Calculated properties

When CsLi3(NO3)4 (R32, no. 155) is calculated with r2SCAN, the hull distance is 70 meV atom⁻¹, the cohesive energy E_c is 3.90 eV/atom and the crystallographic density D_x is 2.72 g cm⁻³. When Fe2Rh (Cmmm, no. 65) is calculated with r2SCAN, the modulus of elasticity in shear is 107 GPa, the E-modulus is 274 GPa, the transverse contraction ratio is 0.28, the crystallographic density D_x is 9.24 g cm⁻³, the incompressibility K is 210 GPa and the A^U is 0.19. When LaCoGe (P4/nmm, no. 129) is calculated with revTPSS, the atomic volume is 20.0 Å^3/atom. When it is measured, the volume is 20.60 Å³/atom (diffraction). We ran r2SCAN on CaYPd2Si4 (Amm2, no. 38) (remark: metallic, and in good metals electrons carry most of the heat) and found that its bulk modulus divided by modulus of rigidity is 2.48, its longitudinal sound velocity is 5.69 km/s, its v_t is 2.91 km/s, its Debye-averaged speed of sound is 3.26 km/s, its Debye temperature is 369 K and its minimum lattice thermal conductivity κ_min is 0.93 W/m·K. We ran r2SCAN+rVV10 shifted to the HSE06 gap on Ag2PoI4 (I4/m) and found that its ordinary refractive index at 589 nm is 3.08 and its refractive index for 589 nm light polarised parallel to the c-axis is 2.30. We ran r2SCAN on CdZnO2 (R3m, no. 160) and found that its minimum Zn–O interatomic distance is 1.93 angstrom and its minimum Cd–O interatomic distance is 2.16 angstrom. We ran PBEsol on zircon-type YVO4 (-3% isotropic strain within the (001) plane) and found that its atomic volume is 12.6 Å^3/atom. In the lab, unstrained YVO4 (I41/amd) shows a volume of 13.28 Å³/atom (diffraction). We ran r2SCAN on the 121Sb Mössbauer spectrum of HfTcFeSb (F-43m) and found that its chemical isomer shift of antimony with respect to InSb is 4.06 mm/s and its quadrupolar coupling constant at the Sb nucleus is 0.00 mm/s.